DFT-r2SCAN run on Ru2GaAl2 (space group I4/mmm), wavelength: 633, thickness: 10 finished: redness a* = -1, yellowness b* = 3, chroma C* = 3, share of sunlight that a flat surface absorbs = 53 %, transmittance of daylight through a film 10 nm thick = 28 %, width of the hyperbolic range of photon energy = 0.57 eV
r2SCAN+U run on Li4Mo5O10 (space group P-1) finished: volume = 10.4 Å³ per atom
MACE-MPA-0 (machine-learned potential) run on HfZr2N3 (space group I4/mmm) finished: formation energy = -1.77 eV per atom
r2SCAN+U run on Li2NiF5 (space group P2/m) finished: volume = 10.5 Å³ per atom
DFT-r2SCAN run on CsRb2AlF6 (space group F-43m) finished: calculated least direct gap = 7.41 eV
r2SCAN0 run on Cs2KYBr6 (space group Fm-3m) finished: calculated least direct gap = 6.59 eV, density = 3.57 g/cm³, energy above competing phases = 15 meV/atom
DFT-PBEsol run on RuIr (space group P-6m2) finished: formation energy = -0.04 eV per atom
r2SCAN+rVV10 run on γ-FeO(OH) (space group Cmc21) finished: bulk modulus = 100 GPa [experiment: FeO(OH) (Pnma): bulk modulus = 111 GPa (compression to 24.5 GPa at room temperature)]
PBE+rVV10L run on hcp Mg (space group P63/mmc), +3% biaxial strain in the (10-10) plane finished: volume = 23.4 Å³ per atom [experiment: unstrained Mg (P63/mmc): volume = 23.79 Å³/atom (diffraction)]
PET-OMAD-S (machine-learned potential) run on Sc2Fe (space group I4/mcm) finished: lowest optical phonon at the zone centre (negative if imaginary) = -84.58 cm⁻¹
DFT-r2SCAN run on Co3TeSe2 (space group Pmmn), no spin finished: formation energy = -0.10 eV per atom
DFT-HSE06 run on SnS (space group P63mc) finished: calculated band gap = 0.00 eV [experiment: SnS (orthorhombic, Pnma): band gap = 1.07 eV (ceramic)]
DFT (LDA) run on γ-MoC (space group P-6m2), +1.5% uniaxial strain along [11-20], other dimensions held finished: density of states within about 0.2 eV of the Fermi level = 0.214 states/eV per atom, mean Fermi velocity = 5.664 10⁵ m/s
DFT-PBE run on La3Lu (space group Pm-3m) finished: density = 7.02 g/cm³, energy above competing phases = 14 meV/atom, cohesive energy = 4.21 eV/atom, states at Fermi level = 1.26 per eV per atom
r2SCAN+rVV10 run on BeBrCl (space group Cmc21) finished: volume = 22.3 Å³ per atom
DFT-r2SCAN run on HfV3N4 (space group P4/mmm) (remark: without LO-TO splitting) finished: highest zone-center phonon frequency = 658 cm⁻¹